Simulation summary

Task: estimate the optPBE-vdW result for ScRuNiZn (Pmmm) (remark: without LO-TO splitting).
Answer: highest zone-center phonon frequency 265 cm-1

Q: What does DFT-HSE06 give for cubic GeSe₂ (Pa3̄, No. 205) (on the lattice of PbSe2) (remark: without LO-TO splitting)?
A: The highest zone-center phonon frequency is 261 cm-1.

Q: What does DFT-PBEsol give for hexagonal strontium aluminum phosphide SrAl₂P₂ (P6₃/mmc, No. 194) (remark: without LO-TO splitting)?
A: The highest zone-center phonon frequency is 432 cm-1.

Q: What does HSE06+D3 give for orthorhombic SnH₃Br (Cmc2₁, No. 36) (remark: without LO-TO splitting)?
A: The highest zone-center phonon frequency is 2007 cm-1.

Q: What does rVV10 give for triclinic C₄H₈N₁₀O₈ (P1̄, No. 2) (remark: without LO-TO splitting)?
A: The highest zone-center phonon frequency is 3344 cm-1.

Q: What does DFT-PBEsol give for tetragonal sodium palladium thallium fluoride NaPdTl₂F₆ (I4/mmm, No. 139) (remark: without LO-TO splitting)?
A: The highest zone-center phonon frequency is 532 cm-1.

Q: What does AM05 give for RbMgAgTe2 (I-4m2) (remark: without LO-TO splitting)?
A: The highest zone-center phonon frequency is 253 cm-1.

Task: estimate the DFT-r2SCAN result for γ0-Li₂MgSiO₄ (remark: without LO-TO splitting).
Answer: highest zone-center phonon frequency 1034 cm-1

Task: estimate the DFT-HSE06 result for monoclinic Li₂HgSnSeTe₃ (Cm, No. 8) (+2.4% uniaxial strain along [010]) (remark: without LO-TO splitting).
Answer: highest zone-center phonon frequency 341 cm-1

Q: What does PET-OMat-S (machine-learned potential) give for KNa2BP2 (I4/mmm) (remark: without LO-TO splitting)?
A: The highest zone-center phonon frequency is 1125 cm-1.

Q: What does r2SCAN+U give for monoclinic indium chromium fluoride In₂CrF₈ (C2/m, No. 12) (remark: without LO-TO splitting)?
A: The highest zone-center phonon frequency is 595 cm-1.

Task: estimate the PET-OMAD-S (machine-learned potential) result for triclinic Cu₂Hg₂Ga₂TeS₅ (P1, No. 1) (remark: without LO-TO splitting).
Answer: highest zone-center phonon frequency 346 cm-1

Task: estimate the DFT-HSE06 result for rhombohedral potassium sodium mercury arsenide K₂Na₂HgAs₂ (R3̄m, No. 166) (remark: without LO-TO splitting).
Answer: highest zone-center phonon frequency 236 cm-1

Task: estimate the rVV10 result for orthorhombic titanium selenide TiSe₃ (Cmcm, No. 63) (remark: without LO-TO splitting).
Answer: highest zone-center phonon frequency 306 cm-1

Q: What does SevenNet-0+D3(BJ) (machine-learned potential) give for trigonal yttrium copper sulfide YCuS₂ (P3m1, No. 156) (remark: without LO-TO splitting)?
A: The highest zone-center phonon frequency is 341 cm-1.

Task: estimate the DFT-PBEsol result for trigonal intermetallic CoNi₂In₂ (P3m1, No. 156) (remark: without LO-TO splitting).
Answer: highest zone-center phonon frequency 242 cm-1

Q: What does DFT-r2SCAN give for orthorhombic cesium gold magnesium telluride CsAuMgTe₂ (Cmme, No. 67) (+3% biaxial strain in the (010) plane) (remark: without LO-TO splitting)?
A: The highest zone-center phonon frequency is 276 cm-1.

Q: What does r2SCAN+rVV10 give for orthorhombic potassium platinum arsenide K₂PtAs₂ (Cmcm, No. 63) (remark: without LO-TO splitting)?
A: The highest zone-center phonon frequency is 289 cm-1.

Task: estimate the DFT (LDA) result for B2AsN (P-4m2) (at 8 GPa) (remark: without LO-TO splitting).
Answer: highest zone-center phonon frequency 873 cm-1

Q: What does DFT (LDA) give for WC-type NbN (remark: without LO-TO splitting)?
A: The highest zone-center phonon frequency is 554 cm-1.

Q: What does MACE-MPA-0 (machine-learned potential) give for monoclinic hafnium vanadium molybdenum nitride Hf₄VMoN₄ (Cm, No. 8) (remark: without LO-TO splitting)?
A: The highest zone-center phonon frequency is 608 cm-1.

Task: estimate the DFT-PBEsol result for cubic iron tantalum germanide Fe₂TaGe (Fm3̄m, No. 225) (remark: without LO-TO splitting).
Answer: highest zone-center phonon frequency 226 cm-1

Q: What does DFT-r2SCAN give for rhombohedral BaB₂HfO₆ (R3̄, No. 148) (-1% uniaxial strain along [11-20]) (remark: without LO-TO splitting)?
A: The highest zone-center phonon frequency is 1271 cm-1.

Task: estimate the DFT (LDA) result for rhombohedral Al₄Sb₃As (R3̄m, No. 166) (at 6 GPa) (remark: without LO-TO splitting).
Answer: highest zone-center phonon frequency 313 cm-1

In the lab, ZnSe (F-43m) shows a highest zone-centre phonon of 205 cm⁻¹ (zinc blende, powder, 300 K, Raman scattering).
Q: What does PET-OMAD, harmonic, on a structure that the potential relaxed and DFT didn't give for zinc-blende ZnSe (remark: without LO-TO splitting)?
A: The highest zone-center phonon frequency is 208 cm-1.

Q: What does SevenNet-l3i5 (machine-learned potential) give for Nb5W4Cr (P4/mmm) (remark: without LO-TO splitting)?
A: The highest zone-center phonon frequency is 240 cm-1.

Task: estimate the r2SCAN+rVV10 result for monoclinic silver iridium chloride AgIrCl₆ (C2, No. 5) (remark: without LO-TO splitting).
Answer: highest zone-center phonon frequency 342 cm-1

Task: estimate the DFT-PBEsol result for Al7N2P2As3 (Cm) (remark: without LO-TO splitting).
Answer: highest zone-center phonon frequency 625 cm-1

Q: What does DFT-HSE06 give for cubic strontium palladium fluoride SrPdF₆ (Fm3̄m, No. 225) (+3% biaxial strain in the (001) plane) (remark: without LO-TO splitting)?
A: The highest zone-center phonon frequency is 618 cm-1.

Task: estimate the DFT-r2SCAN result for tetragonal intermetallic LaCu₄Sn₂ (I4/mcm, No. 140) (remark: without LO-TO splitting).
Answer: highest zone-center phonon frequency 225 cm-1

Task: estimate the DFT-PBEsol result for NaGaO2 (R-3m) (+3% biaxial strain in the (0001) plane, other dimensions held) (remark: without LO-TO splitting).
Answer: highest zone-center phonon frequency 518 cm-1

Task: estimate the PET-OMat-S (machine-learned potential) result for Mg3Pt3Ga2 (Immm) (remark: without LO-TO splitting).
Answer: highest zone-center phonon frequency 327 cm-1